Ti$_{2}$Fe$_{2}$IrPtAl$_{2}$ (space group P-4m2) by r²SCAN => log moment slope with log volume 3.88, hydrostatic bulk modulus 186 GPa
NaTiVTe$_{4}$ (space group P1) by r²SCAN+rVV10 => log moment slope with log volume 0.05, hydrostatic bulk modulus 28.7 GPa
TiMnCu4Zn2 (space group P4/mmm) by r²SCAN => log moment slope with log volume 0.41, hydrostatic bulk modulus 132 GPa
Fe$_{5}$Si$_{3}$ (space group P6$_{3}$/mcm) by r²SCAN => log moment slope with log volume 1.15, hydrostatic bulk modulus 182 GPa; vs lab value: bulk modulus 172 GPa (Synchrotron XRD to 96 GPa)
Sr2HfRuO6 (space group Fm-3m) by r²SCAN => log moment slope with log volume 0.09, hydrostatic bulk modulus 185 GPa
Ca$_{2}$LaY (space group P4mm) by r²SCAN => log moment slope with log volume 0.79, hydrostatic bulk modulus 23.2 GPa
alpha-TiPd by r²SCAN => log moment slope with log volume 0.88, hydrostatic bulk modulus 162 GPa
MnFe$_{3}$ (space group I4/mmm) by r²SCAN => log moment slope with log volume 0.47, hydrostatic bulk modulus 146 GPa
Sc$_{2}$TiInC (space group P4/mmm) by r²SCAN => log moment slope with log volume 5.98, hydrostatic bulk modulus 117 GPa
ScMnCu$_{4}$In$_{2}$ (space group P4/mmm) by r²SCAN => log moment slope with log volume 0.35, hydrostatic bulk modulus 108 GPa
Ca$_{2}$ZnFeO$_{6}$ (space group R-3) by r²SCAN+U => log moment slope with log volume 0.88, hydrostatic bulk modulus 146 GPa
Mo$_{2}$Cr$_{21}$C$_{6}$ (space group Fm-3m) by r²SCAN => log moment slope with log volume 9.75, hydrostatic bulk modulus 87.0 GPa
ZrMn$_{2}$CP (space group Cmcm) by r²SCAN => log moment slope with log volume 4.07
FeRh$_{5}$Ga$_{6}$ (space group Immm) by r²SCAN => log moment slope with log volume 3.41, hydrostatic bulk modulus 192 GPa
Sc$_{8}$AlC$_{4}$ (space group I4/m) by r²SCAN => log moment slope with log volume 3.31, hydrostatic bulk modulus 90.8 GPa
VCr$_{3}$Rh$_{4}$ (space group I4/mmm) by r²SCAN => log moment slope with log volume 1.32, hydrostatic bulk modulus 189 GPa
Sr$_{8}$Mn$_{2}$FeN$_{8}$ (space group C2/m) by r²SCAN => log moment slope with log volume 0.36, hydrostatic bulk modulus 64.5 GPa
La$_{2}$VRh$_{3}$As$_{4}$ (space group P-4m2) by r²SCAN => log moment slope with log volume 0.93, hydrostatic bulk modulus 128 GPa
Zr$_{6}$CoZn (space group I4/mmm) by r²SCAN => log moment slope with log volume 0.89, hydrostatic bulk modulus 103 GPa
La$_{2}$FeGa$_{10}$ (space group I4/mmm) by r²SCAN => log moment slope with log volume 0.89, hydrostatic bulk modulus 77.3 GPa
La$_{2}$Y$_{4}$Ge$_{3}$O$_{2}$ (space group I4/mmm) by r²SCAN => log moment slope with log volume 1.20, hydrostatic bulk modulus 81.9 GPa
Co3Pd (space group Pm-3m) by r²SCAN => log moment slope with log volume 0.38, hydrostatic bulk modulus 203 GPa
EuAuSb (space group P63/mmc) by r²SCAN+rVV10 => log moment slope with log volume 0.01, hydrostatic bulk modulus 53.4 GPa
Sr$_{4}$Zn$_{3}$Al (space group Pmm2) by r²SCAN => log moment slope with log volume -1.43, hydrostatic bulk modulus 27.4 GPa
Sc2CoB6 (space group Pbam) by r²SCAN => log moment slope with log volume 2.92, hydrostatic bulk modulus 203 GPa
V2CrGa (space group Ama2) by r²SCAN => log moment slope with log volume 2.07, hydrostatic bulk modulus 116 GPa
CaNiRhGe$_{2}$ (space group I-4m2) by r²SCAN => log moment slope with log volume 6.68, hydrostatic bulk modulus 103 GPa
Ti$_{2}$Fe (space group Cmcm) by r²SCAN => log moment slope with log volume 6.12, hydrostatic bulk modulus 116 GPa
CaY$_{5}$Al$_{3}$ (space group P6$_{3}$/mcm) by r²SCAN => log moment slope with log volume 0.71, hydrostatic bulk modulus 52.6 GPa
MgTi$_{3}$Co$_{4}$ (space group R-3m) by r²SCAN => log moment slope with log volume 2.28, hydrostatic bulk modulus 144 GPa
Cs3CaCe3S8 (space group R-3m) by r²SCAN+rVV10 => log moment slope with log volume 0.42, hydrostatic bulk modulus 37.0 GPa
Y$_{3}$ScGa$_{2}$ (space group Ibam) by r²SCAN => log moment slope with log volume 0.12, hydrostatic bulk modulus 59.7 GPa